Calculated properties

At the r2SCAN meta-GGA level, monoclinic HfRhZn11 (C2/m) shows a states at the Fermi level per eV per atom of its element (Hf 5d) of 1.23, a states at the Fermi level per eV per atom of its element (Rh 4d) of 0.57 and a states at the Fermi level per eV per atom of its element (Zn 3d) of 0.009.
At the r2SCAN meta-GGA level, triclinic Sr3P4O13 (tristrontium tetraphosphate) (P-1) (for T = 300 K) shows a frequency below which heat is carried (50%) of 54 cm-1 and a frequency below which heat is carried (90%) of 239 cm-1.
At the PBEsol+DMFT level, a neutral O vacancy (next to 2 Ir and 1 Mo) in MoIr3O8 (R-3) (24-atom cell) shows a largest lasting moment of a d shell in the paramagnet of 0.530 μB and a largest instantaneous moment of a d shell of 1.741 μB.
According to r2SCAN+rVV10, monoclinic RbBeAs (C2/m) has a hole mass (along b) of 0.15 m_e and a hole mass (at 5° from c) of 20 m_e.
At the HSE06 hybrid DFT level, orthorhombic Li2HfSe2S (Immm) shows a computed least direct gap of 1.97 eV, a computed band gap with spin-orbit coupling of 1.50 eV and a computed least direct gap with spin-orbit coupling of 1.95 eV.
According to r2SCAN meta-GGA, AuNb29N50 (Amm2) has a formation energy of -0.94 eV/atom.
At the PBE0 level, Al on Si's site next to N on O's site in HfSiO4 (I41/amd) (remark: the host may rearrange around Al_Si–N_O(+2)) shows a binding energy (positive if they attract) (Al_Si(0) + N_O(+2) → Al_Si–N_O(+2)) of 3.28 eV.
At the DFT (PBEsol) level, orthorhombic Hf6Nb2WIn3 (Cmmm) shows a lowest optical phonon at the zone centre (negative if imaginary) of 58.77 cm⁻¹.
According to r2SCAN+rVV10 with HSE06 band edges, Nb on W's site in 3R-WSe2 (R3m) (in the growth that favours it most) has a formation energy with Fermi level at valence band top (charge 0) of 0.23 eV and a formation energy with Fermi level at valence band top (charge -1) of 0.32 eV.
At the r2SCAN meta-GGA level, orthorhombic TaMn2B4 (Immm) shows a shear modulus of 217 GPa, a Young's modulus of 510 GPa, a Poisson ratio of 0.18, a density of 8.99 g/cm³, a hydrostatic bulk modulus of 261 GPa and a universal anisotropy index of 0.08.
According to r2SCAN+rVV10, KMnBi (P4/nmm) has a field gradient Vzz (K) of 0.24 ×10²¹ V/m², a field gradient's asymmetry (K) of 0.00, a quadrupole coupling size (K) of 0.348 MHz, a highest NQR line (K) of 0.174 MHz, a field gradient Vzz (Mn) of 1.06 ×10²¹ V/m² and a field gradient's asymmetry (Mn) of 0.00.
At the r2SCAN meta-GGA level, orthorhombic ZrMoGa3 (Cmme) shows a density of 7.88 g/cm³, an energy above competing phases of 96 meV/atom, a cohesive energy of 4.33 eV/atom and a states at Fermi level of 0.49 per eV per atom.
According to r2SCAN with HSE06 band edges, Vac_O in T-yttrium orthoniobate (remark: further charges may be stable) has a unpaired electrons (charge +2) of 0.00, a unpaired electrons (charge +1) of 1 and a unpaired electrons (charge 0) of 0.00.
At the HSE06 + SOC level, tetragonal Ba3In2O5Se (P4/mmm) shows a undoped Seebeck coefficient (900 K) of -558 μV/K.
According to r2SCAN meta-GGA, orthorhombic SrCaSnN (Cmcm) has a shear modulus of 32.4 GPa, a Young's modulus of 79.7 GPa, a Poisson ratio of 0.23, a density of 4.54 g/cm³, a hydrostatic bulk modulus of 47.0 GPa and a universal anisotropy index of 0.72.
At the PET-MAD-S 1.6 (machine-learned potential) level, B20 NiSi (P213) (+1.2% uniaxial strain along [001]) shows a volume of 11.2 Å³/atom. In the lab, unstrained NiSi (Pnma) shows a volume of 12.09 Å³/atom (diffraction).
At the r2SCAN meta-GGA level, tetragonal ordered In0.5Al0.5P (P-4m2) shows a percent change of axes for 1 percent of volume (a) of 0.33 and a percent change of axes for 1 percent of volume (c) of 0.34.
At the r2SCAN+rVV10 level, rhombohedral SnSb2Te4 (R-3m) shows a mean on site force constant (Sn) of 48 N/m, a mean on site force constant (Sb) of 63 N/m and a mean on site force constant (Te) of 62 N/m.
According to r2SCAN meta-GGA, Sr3BCNCl2 (Pnma) has a nearest neighbours (B–N) of 1.36 Å, a nearest neighbours (B–C) of 1.44 Å, a nearest neighbours (Sr–N) of 2.54 Å, a nearest neighbours (Sr–C) of 2.69 Å and a nearest neighbours (Sr–Cl) of 2.98 Å.
According to r2SCAN meta-GGA, orthorhombic V2Co3Ru (Cmmm) has a largest spin moment within a sphere of 1.38 μB.
At the r2SCAN+rVV10 level, C5H6N2S (C2/c) shows an elastic constant (C11) of 30.8 GPa, an elastic constant (C12) of 9.5 GPa, an elastic constant (C13) of 8.3 GPa, an elastic constant (C22) of 16.7 GPa, an elastic constant (C23) of 5.6 GPa and an elastic constant (C33) of 37.3 GPa.
According to r2SCAN+rVV10, Pnma Nd2S3(100) on Fm-3m Na2O(110) has a work of separation of 1.21 J/m², a shortest distance across of 2.28 Å and an interface dipole of 2.72 eV.
At the r2SCAN meta-GGA level, tetragonal SrMg2PtAu (I4mm) shows a states at the Fermi level of 0.38 per eV per atom.
At the r2SCAN+rVV10 level, amorphous GaSe (atomic ratio Ga:Se = 16:84) (remark: a learned potential made the glass) shows a harmonic heat capacity (500 K) of 0.316 J/(g K) and a harmonic heat capacity (600 K) of 0.318 J/(g K).